Calculated properties

Formula & Symmetry & Case & Method & Remark & Result & lab value \\
\hline
MgHf2Zr & P4/mmm & - & DFT (r2SCAN) & - & ħω_p (intraband, unscreened) 4.01 eV; lowest principal unscreened plasma frequency 3.07 eV; lowest plasmon frequency 14.78 eV; plasmonic figure of merit −ε′/ε″ at 633 nm 0.38; solar absorptivity of the opaque material 38 %; luminous transmittance T$_{lum}$ for a 10 nm thin film 25 % & - \\
FNa$_3$O$_9$Si$_3$Sn & C2/m & - & DFT (r2SCAN) & - & ratio of bulk modulus to shear modulus 2.79; longitudinal wave velocity 5.77 km s⁻¹; speed of sound (transverse waves) 2.84 km s⁻¹; average acoustic velocity 3.19 km s⁻¹; Debye temperature 402 K; minimum lattice thermal conductivity κ$_{min}$ 1.1 W/m·K & - \\
BCo$_3$FeLa & P6/mmm & - & DFT (r2SCAN) & - & ρ 8.09 g/cc & - \\
Ba2Ge & Pnma & - & DFT (r2SCAN) & - & mean net atomic charge of Ba from Bader analysis 1.08 e; mean net atomic charge of Ge from Bader analysis -2.17 e & - \\
Ca$_4$F$_4$STe & Cmmm & ε_[010] = +2.4%, uniaxial & hybrid DFT (HSE06) & - & photon energy at which the absorption coefficient reaches 10 μm⁻¹ 3.994 eV; reflectivity at 589 nm 12.65 %; refractive index n (λ = 589 nm) 2.104; imaginary part of the refractive index at 589 nm 0.000; refractive index n (λ = 193 nm) 2.184; imaginary part of the refractive index at 193 nm 1.852 & - \\
TbHoO2Br2 & P4mm & - & r²SCAN+rVV10 & - & effective mass of conduction electrons within the a–b plane 0.47 mₑ; electron effective mass m$_e$* along the c direction 1.1 mₑ & - \\
amorphous Si2N2O & - & Nb on Si's site, mean over sites & hybrid DFT (HSE06) & this method missed its lab check in oxides; a learned potential made the glass & +1 → 0 charge transition level above the valence band top, atoms fixed in the relaxed structure of charge state +1 2.77 eV; vertical defect level below E$_c$, charge state +1 to 0 1.92 eV; 0 → +1 charge transition level above the valence band top, atoms fixed in the relaxed structure of charge state 0 1.03 eV; vertical defect level below E$_c$, charge state 0 to +1 3.66 eV; 0 → -1 charge transition level above the valence band top, atoms fixed in the relaxed structure of charge state 0 4.29 eV; vertical defect level below E$_c$, charge state 0 to -1 0.40 eV & - \\
Cs2PdI2Br4 & I4/mmm & electrons & r²SCAN+SOC & The undoped crystal's own electrons and holes change the coefficient by 10 μV/K or more up to 10¹⁸ per cm³ at 600 K and up to 10¹⁹ at 900 K, and the second set's often at heavier doping and lower temperature too. Those values hang on the gap, and on giving electrons and holes the same relaxation time. r2SCAN usually makes a gap too narrow. HSE06 gives these bands a gap of 1.02 eV & 600 K Seebeck coefficient when doped to 1e+18 carriers per cubic centimeter -446 μV/K; 600 K Seebeck coefficient when doped to 1e+19 carriers per cubic centimeter -348 μV/K; 600 K Seebeck coefficient when doped to 1e+20 carriers per cubic centimeter -178 μV/K; 600 K Seebeck coefficient when doped to 1e+21 carriers per cubic centimeter -43 μV/K & - \\
C$_6$H$_{13}$N$_3$O$_{11}$P$_2$Zn$_2$ & P$\bar{1}$ & - & r²SCAN+rVV10 & - & average volume per atom 9.5 Å^3/atom & volume 9.92 Å³/atom (293 K, diffraction) \\
C$_4$Hf$_3$Nb & Cmmm & silicon on the carbon site (next to 4 Hf and 2 Nb), 1 of 16 replaced & HSE12s & - & D(E) averaged from about 0.4 eV below to about 0.4 eV above E$_F$ 0.185 states/eV per atom & - \\
CuO$_{16}$P$_4$V$_3$ & Pm & - & hybrid DFT (HSE06) & - & calculated direct band gap 1.80 eV & - \\
RTP (rubidium titanyl phosphate) & - & hydrogen interstitial & DD-RSH-CAM & - & (0/1+) thermodynamic transition level above the valence band edge 4.72 eV & - \\